{"compound": "tetragonal Ta₂W₂Ru", "space_group": "I4/mmm", "method": "r2SCAN meta-GGA", "ΔHf [eV/atom]": -0.24}
{"compound": "Ti6CoCuRh4", "space_group": "I4/mmm", "method": "HSE06 hybrid DFT", "remark": "doubtful", "ΔHf [eV/atom]": -0.70}
{"compound": "tetragonal Al₂SiSe", "space_group": "I4̄2d", "method": "RPA@r²SCAN", "ΔHf [eV/atom]": -0.45}
{"compound": "tetragonal Fe₂AgGa₃", "space_group": "P4/mmm", "system": "ferromagnetic configuration", "method": "DFT (PBEsol)", "ΔHf [eV/atom]": -0.08}
{"compound": "orthorhombic CsRbNa₂Ti₂O₆", "space_group": "Amm2", "method": "DFT-LDA", "remark": "doubtful: it includes the strain energy of another functional's geometry", "ΔHf [eV/atom]": -2.74}
{"compound": "orthorhombic K₂UO₄", "space_group": "Cmmm", "method": "MS-PBEl", "ΔHf [eV/atom]": -2.55, "experiment": "K2UO4 (I4/mmm): formation enthalpy -1921 kJ/mol, or -2.845 eV/atom (298.15 K, National Bureau of Standards evaluation of thermochemical measurements)"}
{"compound": "monoclinic Li₃Mn₂NpSe₆", "space_group": "C2/m", "method": "r2SCAN meta-GGA", "ΔHf [eV/atom]": -1.27}
{"compound": "tetragonal MgIn₈", "space_group": "I4/mmm", "method": "DFT (PBEsol)", "ΔHf [eV/atom]": -0.02}
{"compound": "triclinic Tl₂Cu₃(SeO₃)₆", "space_group": "P1̄", "method": "r²SCAN+U", "ΔHf [eV/atom]": -0.90}
{"compound": "ScRh2Si", "space_group": "Cmcm", "method": "r2SCAN meta-GGA", "ΔHf [eV/atom]": -1.03}
{"compound": "triclinic Bi₂₅FeO₃₉", "space_group": "P1", "method": "r²SCAN+U", "ΔHf [eV/atom]": -1.38, "experiment": "Bi25FeO39 (I23): formation enthalpy -1.228 eV/atom (298.15 K, solution calorimetry)"}
{"compound": "monoclinic Ba₃Hf₂ZrP₆", "space_group": "C2/m", "method": "HSE06 hybrid DFT", "ΔHf [eV/atom]": -1.29}